r²SCAN0, of the electrons alone, at long wavelengths predicts that NiAs-type BaO has a refractive index anisotropy (Δn) of 0.034 and an optical refractive index of 1.930. Measurements on BaO (Fm-3m) find a refractive index of 1.883 (long-wavelength limit, n infinity).

r²SCAN, of the electrons alone, at long wavelengths predicts that Dy2MgTiO6 (P21/c) has a refractive index anisotropy (Δn) of 0.051 and an optical refractive index of 2.119.

HSE06, on the structure from r²SCAN+U, of the electrons alone, at long wavelengths predicts that FeO (C2/c) has a refractive index anisotropy (Δn) of 0.060 and an optical refractive index of 2.213. In experiments on FeO (cubic, Fm-3m), the refractive index is 2.32 (at 589 nm, 298 K).

HSEsol, of the electrons alone, at long wavelengths gives CuGaTeS (Cc) a refractive index anisotropy (Δn) of 0.029 and an optical refractive index of 2.860.

r²SCANh, of the electrons alone, at long wavelengths gives CsNaO₂ (P6₃/mmc) a refractive index anisotropy (Δn) of 0.187 and an optical refractive index of 1.672.

r²SCAN, of the electrons alone, at long wavelengths predicts that AsTeS₂ (P1) has a refractive index anisotropy (Δn) of 0.355 and an optical refractive index of 2.476.

HSEsol, of the electrons alone, at long wavelengths predicts that RbAgCu₂Cl₄ (I222) has a refractive index anisotropy (Δn) of 0.089 and an optical refractive index of 1.741.

r²SCANh, of the electrons alone, at long wavelengths predicts that Pb2ZrTiO6 (P4mm) has a refractive index anisotropy (Δn) of 0.055 and an optical refractive index of 2.339. In experiments on PbZr0.5Ti0.5O3 (alloy, P4mm), the refractive index is 2.54 (film, ellipsometry at 633 nm).

r²SCANh, of the electrons alone, at long wavelengths predicts that In₂SnO₅ (Cmcm) has a refractive index anisotropy (Δn) of 0.049 and an optical refractive index of 1.917.